1. BiSc4Te3 (space group P-3m1): r²SCAN+rVV10 shear modulus 39 GPa, elastic modulus (E) 98 GPa
2. V3PtBe8 (space group P3m1): r2SCAN meta-GGA mean Bader atomic volume of vanadium 11.3 Å³, mean Bader atomic volume of platinum 26.5 Å³, mean Bader atomic volume of beryllium 5.6 Å³
3. EuAu5 (space group P6/mmm): r2SCAN meta-GGA saturation magnetization 0.65 T, spin polarization at the Fermi level 31 % [experiment: saturation moment per atom = 1.167 μB (single crystal, 2 K, saturation magnetisation)]
4. Ti3MoC4 (space group I4/mmm): r2SCAN meta-GGA occupation n_3d per Ti atom 2.7, occupation n_4d per Mo atom 4.8, occupation n_2p per C atom 3.3, C 2p-band center vs. E_F (occupied states) -3.91 eV
5. La5Sn2P2 (space group Cmce), 119Sn Mössbauer parameters: r²SCAN+rVV10 tin isomer shift referenced to SnO2 or CaSnO3 1.90 mm/s, tin quadrupole splitting Δ -1.25 mm/s, electric field gradient V_zz at Sn 14.8 ×10²¹ V/m², quadrupole asymmetry parameter for tin 0.32
6. BaLaCuS3 (space group P21/m), (010) surface, 6.1 Å film: HSE06 hybrid DFT theoretical energy band gap 2.0 eV
7. ZrSn2O6 (space group P-31m), at 600 K: r2SCAN meta-GGA frequency at 50% cumulative lattice thermal conductivity 85 cm^-1, frequency at 90% cumulative lattice thermal conductivity 238 cm^-1
8. Ca5Ir3S12 (space group P-62m), +0.8% uniaxial strain along [1-100]: r2SCAN meta-GGA lattice parameter a 11.30 Å, unit-cell parameter c 3.704 Å, theoretical density 4.737 g/cm3, mean nearest-neighbour (NN) spacing 2.490 Å, shortest center-to-vertex distance in the Ca coordination polyhedron 2.753 Å, maximum first-shell bond length around calcium 2.935 Å